Simulation summary

| formula | space group | system | functional | remark | highest zone-center phonon [cm-1] | lab value |
|---|---|---|---|---|---|---|
| zinc silicon arsenide (ZnSiAs<sub>2</sub>) | R3m, No. 160 | external pressure of 4.5 GPa | PET-OMat-S (machine-learned potential) | without LO-TO splitting | 443 | - |
| S4 Se1 Zr1 | P2/m, No. 10 | - | rVV10 | without LO-TO splitting | 315 | - |
| Ca2MgFe(CO3)4 | P-1 | - | r²SCAN+U | without LO-TO splitting | 1540 | - |
| Ag3 O8 P2 Sc1 | C2/m, No. 12 | - | DFT (r2SCAN) | has imaginary modes; without LO-TO splitting | 1104 | - |
| ordered Mg<sub>0.2</sub>Hg<sub>0.4</sub>Zn<sub>0.4</sub>Te | I-4m2, No. 119 | - | hybrid DFT (HSE06) | without LO-TO splitting | 280 | - |
| rock-salt MnO | Fm-3m | - | vdW-DF3-opt2 | without LO-TO splitting | 279 | highest zone-centre phonon 262.1 cm⁻¹ (rock salt, paramagnetic, 300 K, inelastic neutron scattering) |
| As2 Ga5 N2 Sb1 | R3m, No. 160 | +2% (0001) biaxial strain | DFT (PBEsol) | doubtful: differences from other cells or methods may come from unequal k-meshes, smearings or other settings; without LO-TO splitting | 593 | - |
| ordered Cs<sub>0.5</sub>K<sub>0.5</sub>PO<sub>2</sub> | C2, No. 5 | - | DFT (PBEsol) | without LO-TO splitting | 834 | - |
| InGa5Se5S | Cm | at 3 GPa | rVV10 | without LO-TO splitting | 318 | - |
| Cs<sub>2</sub>Hg<sub>3</sub>I<sub>8</sub>·H<sub>2</sub>O | Cm, No. 8 | - | r²SCAN+rVV10 | without LO-TO splitting | 3720 | - |
| germanium diselenide (GeSe<sub>2</sub>) | C222<sub>1</sub>, No. 20 | in the unit cell of SiSe<sub>2</sub> | DFT (PBEsol) | without LO-TO splitting | 295 | - |
| SrSnP | P4/nmm | - | HSE12s | without LO-TO splitting | 364 | - |
| ordered Sn<sub>0.1</sub>Ge<sub>0.3</sub>Si<sub>0.6</sub> | I-4m2, No. 119 | uniaxial strain ε = -1% along [110] | PET-MAD-S 1.6 (machine-learned potential) | without LO-TO splitting | 476 | - |
| zinc pyroarsenate (Zn<sub>2</sub>As<sub>2</sub>O<sub>7</sub>) | C2/c, No. 15 | - | DFT (PBEsol) | without LO-TO splitting | 918 | - |
| Ag1 In8 | I4/mmm, No. 139 | - | PET-OMAD-S (machine-learned potential) | without LO-TO splitting | 113 | - |
| Mo1 Pt1 | Pmma, No. 51 | shear strain of +3.6% between the [010] and [001] directions | MEAM (force field) | without LO-TO splitting | 337 | - |
| Fe3 Ge1 | Pm-3m, No. 221 | - | SevenNet-l3i5 (machine-learned potential) | without LO-TO splitting | 197 | - |
| cristobalite-type aluminum phosphate | I-4, No. 82 | uniaxial strain ε = +1.5% along [100] | DFT (PBEsol) | without LO-TO splitting | 1100 | - |
| antiperovskite Ba<sub>3</sub>SnO | - | uniaxial strain ε = +3% along [001] | DFT-LDA | without LO-TO splitting | 200 | - |
| GdVO3 | P-1 | - | r²SCAN+U | without LO-TO splitting | 635 | - |
| Ba1 Er2 Se4 | Pnma, No. 62 | - | r²SCAN+rVV10 | without LO-TO splitting | 211 | - |
| BaSrPd2Ga2Sn4 | Amm2 | - | PET-OMat-S (machine-learned potential) | without LO-TO splitting | 190 | - |
| Br6 Ca1 In2 Pb1 | R3, No. 146 | uniaxial strain ε = -3% along [0001] | DFT (PBEsol) | without LO-TO splitting | 182 | - |
| F5 Pd1 Sr1 | C2/c, No. 15 | - | DFT (r2SCAN) | without LO-TO splitting | 591 | - |
| Hf4 Rh1 Zn1 | P4/mmm, No. 123 | +3% (001) biaxial strain | DFT (PBEsol) | without LO-TO splitting | 172 | - |
| vanadium digermanide (VGe<sub>2</sub>) | I4/mmm, No. 139 | - | PET-MAD-S 1.6 (machine-learned potential) | without LO-TO splitting | 246 | - |
| titanium orthosilicate (TiSiO<sub>4</sub>) | Cmmm, No. 65 | external pressure of 5 GPa | DFT (r2SCAN) | without LO-TO splitting | 897 | - |
| Cu1 In1 Ni2 Sb1 | P3m1, No. 156 | - | DFT (PBEsol) | without LO-TO splitting | 270 | - |
| Co2 Mn1 Ni1 | I-4m2, No. 119 | - | PET-OMat-S (machine-learned potential) | without LO-TO splitting | 282 | - |
| ordered AgAlSe<sub>0.5</sub>S<sub>1.5</sub> | C2/m, No. 12 | - | PET-OMAD-S (machine-learned potential) | without LO-TO splitting | 506 | - |
| La3 Mg1 Y2 | P4/mmm, No. 123 | uniaxial strain ε = +0.75% along [110] | DFT (PBEsol) | without LO-TO splitting | 197 | - |
| Al5 Co6 Si1 | Cmmm, No. 65 | - | DFT (r2SCAN) | without LO-TO splitting | 437 | - |